Calculated properties

With PBEsol, quasi-harmonic to first order, at constant pressure, we obtain for RbErO2 in R-3m a heat capacity at constant pressure at 300 K by PBEsol of 89.2 J/(mol K).
With a learned potential, harmonic, on a structure that the potential relaxed and DFT didn't, we obtain for AlBiB2O6 in C2 a ratio of the lowest phonon gap's upper edge to its lower (1 if there is no gap) by a learned potential of 1.24, a zero-point energy by a learned potential of 102.0 meV per atom and a vibrational entropy at 298 K by a learned potential of 173 J/(mol K).
Calculations on Ca4Pd7Ge6 in Im-3m (element: Pd) with PBEsol, harmonic yield a ratio of the lowest phonon gap's upper edge to its lower (1 if there is no gap) by PBEsol of 1, a zero-point energy by PBEsol of 28.3 meV per atom, a vibrational entropy at 298 K by PBEsol of 600 J/(mol K), a mean frequency of Pd's vibrations by PBEsol of 126 cm⁻¹, a mean force constant of Pd by PBEsol of 115 N/m and a root-mean-square displacement of Pd along one axis at 0 K by PBEsol of 0.0385 Å.
With PET-OMat, anharmonic (SCPH), on a structure that the potential relaxed and DFT didn't, we obtain for BaNa2As2 in I4/mmm (temperature: 600) a vibrational entropy at 600 K by SCPH in a learned potential of 297.0 J/(mol K) and a temperature from which it is stable by SCPH in a learned potential of 0.0 K.
With DFT-PBEsol, we obtain for rock-salt CaS (3 GPa) a mean linear thermal expansion coefficient at 300 K of 10.87 10⁻⁶/K, a mean Grüneisen parameter at 300 K of 1.369, a heat capacity at constant pressure at 300 K of 46.06 J/(mol K) and an entropy at 298.15 K of 53.02 J/(mol K). Experimentally, CaS (B1, Fm-3m) at ambient pressure has a standard entropy of 56.5 J/(mol K) (298 K). Experimentally, CaS (Fm-3m) at ambient pressure has a linear thermal expansion coefficient of 14.7 10⁻⁶/K (273 to 1123 K) and a heat capacity of 47.4 J/(mol K) (single crystal, 298 K).
With DFT-PBEsol, we obtain for NaCl-type BaO a mean linear thermal expansion coefficient at 300 K of 15.14 10⁻⁶/K, a mean Grüneisen parameter at 300 K of 1.878, a heat capacity at constant pressure at 300 K of 48.32 J/(mol K) and an entropy at 298.15 K of 73.70 J/(mol K). In experiments on it, the linear thermal expansion coefficient is 17.8 10⁻⁶/K (cubic), the Grüneisen parameter is 1.56, the heat capacity is 11.34 cal/(mol K) (298 K) and the standard entropy is 70.2 J/(mol K) (298 K).
Calculations on Si2P2O in Cmc21 with DFT-PBEsol yield a lowest optical phonon at the zone centre (negative if imaginary) of 95.23 cm⁻¹, a mean electronic relative permittivity of 7.976, a mean linear thermal expansion coefficient at 300 K of 4.052 10⁻⁶/K, a mean Grüneisen parameter at 300 K of 0.196, a heat capacity at constant pressure at 300 K of 94.95 J/(mol K) and an entropy at 298.15 K of 96.10 J/(mol K).
With DFT-PBEsol, we obtain for NaCl-type MgSe a mean linear thermal expansion coefficient at 300 K of 16.77 10⁻⁶/K, a mean Grüneisen parameter at 300 K of 1.708, a heat capacity at constant pressure at 300 K of 48.24 J/(mol K) and an entropy at 298.15 K of 65.96 J/(mol K). Experiment gives it a heat capacity of 47.98 J/(mol K) (rock salt, 298 K) and a standard entropy of 62.76 J/(mol K) (rock salt, 298 K).
Calculations on RhTcGeAs in P21/m with PET-MAD, harmonic, at constant volume, on a structure that the potential relaxed and DFT didn't yield a harmonic heat capacity at 298 K by a learned potential of 93.2 J/(mol K).
Calculations on zinc-blende ZnSe in F-43m with DFT (LDA) yield a mean linear thermal expansion coefficient at 300 K of 6.305 10⁻⁶/K, a mean Grüneisen parameter at 300 K of 0.758, a heat capacity at constant pressure at 300 K of 47.28 J/(mol K) and an entropy at 298.15 K of 70.80 J/(mol K). As measured, it has a linear thermal expansion coefficient of 7.2 10⁻⁶/K (sphalerite), a Grüneisen parameter of 0 (zincblende, low-temperature limit, from thermal expansion), a heat capacity of 49 J/(mol K) (300 K) and a standard entropy of 71.1 J/(mol K) (cubic, 298 K).
With a learned potential, harmonic, on a structure that the potential relaxed and DFT didn't, we obtain for MgBaS2 in Cmc21 a ratio of the lowest phonon gap's upper edge to its lower (1 if there is no gap) by a learned potential of 1, a zero-point energy by a learned potential of 36.2 meV per atom and a vibrational entropy at 298 K by a learned potential of 128.0 J/(mol K).
With PBEsol, harmonic, at constant volume, we obtain for Hg3IrTm4 in P4/mmm (element: Ir) a harmonic heat capacity at 298 K by PBEsol of 196.8 J/(mol K).
With r2SCAN, quasi-harmonic to first order, at constant pressure, with the electrons' part, if any, we obtain for Ru4LaP12 in Im-3 a heat capacity at constant pressure at 300 K by r2SCAN of 366 J/(mol K).
With harmonic phonons (r2SCAN+U, with PBEsol+U's Born charges), we obtain for Ti2Ni3Li4O9 in C2/m a ratio of the lowest phonon gap's upper edge to its lower (1 if there is no gap) by r2SCAN+U of 1, a zero-point energy by r2SCAN+U of 68.8 meV per atom, a vibrational entropy at 298 K by r2SCAN+U of 290 J/(mol K) and a harmonic heat capacity at 298 K by r2SCAN+U of 342 J/(mol K).
With DFT-PBEsol, we obtain for K2Te in Fm-3m a lowest optical phonon at the zone centre (negative if imaginary) of 104.9 cm⁻¹, a mean linear thermal expansion coefficient at 300 K of 27.64 10⁻⁶/K, a mean Grüneisen parameter at 300 K of 1.291, a heat capacity at constant pressure at 300 K of 75.96 J/(mol K) and an entropy at 298.15 K of 144.60 J/(mol K).
Calculations on RhLaO3 in Pnma with a learned potential, harmonic, on a structure that the potential relaxed and DFT didn't yield a ratio of the lowest phonon gap's upper edge to its lower (1 if there is no gap) by a learned potential of 1.03, a zero-point energy by a learned potential of 63.1 meV per atom and a vibrational entropy at 298 K by a learned potential of 101.5 J/(mol K).
With a learned potential, harmonic, on a structure that the potential relaxed and DFT didn't, we obtain for Al7Se10 in R32 a ratio of the lowest phonon gap's upper edge to its lower (1 if there is no gap) by a learned potential of 1.06, a zero-point energy by a learned potential of 40.1 meV per atom and a vibrational entropy at 298 K by a learned potential of 525 J/(mol K).
Calculations on ordered YSb0.5P0.5 in P4/mmm with PET-OMAD-S (machine-learned potential) yield a mean linear thermal expansion coefficient at 300 K of 9.682 10⁻⁶/K, a mean Grüneisen parameter at 300 K of 1.402, a heat capacity at constant pressure at 300 K of 48.00 J/(mol K) and an entropy at 298.15 K of 69.98 J/(mol K).
Calculations on Pt3Ce3Sb4 in I-43d with r2SCAN, harmonic, at constant volume yield a harmonic heat capacity at 298 K by r2SCAN of 243 J/(mol K).
With PET-OMAD-S (machine-learned potential), we obtain for hexagonal ReB2 a lowest optical phonon at the zone centre (negative if imaginary) of 146.7 cm⁻¹, a mean linear thermal expansion coefficient at 300 K of 4.177 10⁻⁶/K, a thermal expansion coefficient across the c axis at 300 K of 4.395 10⁻⁶/K, a thermal expansion coefficient along the c axis at 300 K of 3.740 10⁻⁶/K, a mean Grüneisen parameter at 300 K of 1.359 and a heat capacity at constant pressure at 300 K of 47.49 J/(mol K). As measured, it has a linear thermal expansion coefficient of 4.5 10⁻⁶/K (in the basal plane, 300 K, high-temperature X-ray powder diffraction) and a linear thermal expansion coefficient of 4.8 10⁻⁶/K (along c, 300 K, high-temperature X-ray powder diffraction).
Calculations on AlB2-type ScB2 with PET-OMAD-S (machine-learned potential) yield an entropy at 298.15 K of 35.01 J/(mol K).
With DFT-PBEsol, we obtain for ordered Mg0.75Zn0.25S in P-43m a mean linear thermal expansion coefficient at 300 K of 4.988 10⁻⁶/K, a mean Grüneisen parameter at 300 K of 0.558, a heat capacity at constant pressure at 300 K of 44.22 J/(mol K) and an entropy at 298.15 K of 53.68 J/(mol K).
With DFT-PBEsol, we obtain for ordered Ga0.25Al0.75N in P-4m2 a lowest optical phonon at the zone centre (negative if imaginary) of 181.6 cm⁻¹, a mean linear thermal expansion coefficient at 300 K of 3.279 10⁻⁶/K, a mean Grüneisen parameter at 300 K of 0.792, a heat capacity at constant pressure at 300 K of 31.86 J/(mol K) and an entropy at 298.15 K of 23.66 J/(mol K).
With PBEsol, harmonic, at constant volume, we obtain for CuK3C4 in Ibam a harmonic heat capacity at 298 K by PBEsol of 166.4 J/(mol K).